First-principles data

Compound & Space group & System & Method & Remark & Result & experimental value \\
\hline
BeCN2 & I-42d & - & r2SCAN meta-GGA & - & vibrational contribution to the free energy at 50 K 130 meV atom⁻¹; vibrational contribution to the free energy at 100 K 129 meV atom⁻¹; vibrational contribution to the free energy at 200 K 126 meV atom⁻¹; vibrational contribution to the free energy at 298 K 117 meV atom⁻¹; vibrational contribution to the free energy at 600 K 66 meV atom⁻¹; vibrational contribution to the free energy at 1000 K -49 meV atom⁻¹ & - \\
RaMn2F6 & P-31m & - & r²SCAN+U & - & mean Bader effective charge Q_B of Ra 1.80 e; mean Bader effective charge Q_B of Mn 1.64 e; mean Bader effective charge Q_B of F -0.85 e & - \\
Sr3AgZn & P21/m & - & r²SCAN with the coupling to phonons & - & linear specific heat coefficient γ_el (r2SCAN, incl. any SOC correction) 10.59 mJ/(mol K²) & - \\
Cu2AuSiS4 & #121 & - & r2SCAN meta-GGA & - & atomic volume 18.5 Å³ per atom & - \\
TlIn2PaSe4 & P2/m & - & r²SCAN+rVV10 & - & N(E_F) with SOC 0.41 per eV per atom & - \\
indium suboxide (In2O) & #66 & - & r2SCAN meta-GGA & - & magnetic moment 0.00 μB/atom & - \\
Sc6PTe3S2 & #12 & - & r2SCAN meta-GGA & - & ρλ along the worst axis 78.1 ×10⁻¹⁶ Ω m² & - \\
SrLa2O4 & Fd-3m & Mg on La's site & r²SCAN with HSE06 band edges & further charges may be stable & zero-phonon line for electron capture in charge state 0 3.99 eV; Franck–Condon relaxation energy on electron trapping by the 0 charge state 1.08 eV; average phonon energy for electron capture in charge state 0 43 meV; Huang–Rhys factor (lower bound) for electron capture in the 0 charge state 25.3; classical activation energy for non-radiative electron capture by a centre of charge 0 1.95 eV; luminescence peak if a centre of charge 0 captures an electron radiatively 2.91 eV & - \\
bismuth oxyiodate (BiO(IO3)) & #29 & O_i & r²SCAN+rVV10 with HSE06 band edges & - & number of singly occupied orbitals in the +2 charge state 0.00; number of singly occupied orbitals in the +1 charge state 1; number of singly occupied orbitals in the 0 charge state 0.00; number of singly occupied orbitals in the -2 charge state 0.00 & - \\
rhombohedral molybdenum diboride & - & - & r2SCAN meta-GGA & - & mean linear CTE at 300 K 4.8 ppm/°C; average linear CTE (300–1000 K) 6.5 ppm/°C; fully quasi-harmonic thermal expansion coefficient at 300 K 4.9 ppm/°C; Grüneisen parameter γ at 300 K 1.47; (∂P/∂T)_V at 300 K 4.3 MPa/K; relative volume increase due to zero-point motion 0.77 % of volume & linear thermal expansion coefficient = 5.8 10⁻⁶/K (in the basal plane, 300 K, high-temperature X-ray powder diffraction) \\
tin(100)/Bi4Se3(0001) interface, lattice match 2 & - & - & r²SCAN+rVV10 & - & work of separation (WoS) 0.555 J/m2; shortest nearest-neighbour distance across the interface 3.29 Å; contact potential difference Φ(Sn) − Φ(Bi4Se3) -0.330 eV & - \\
Ca12MgZn5 & #71 & - & r2SCAN meta-GGA & - & formation energy -0.14 eV atom⁻¹ & - \\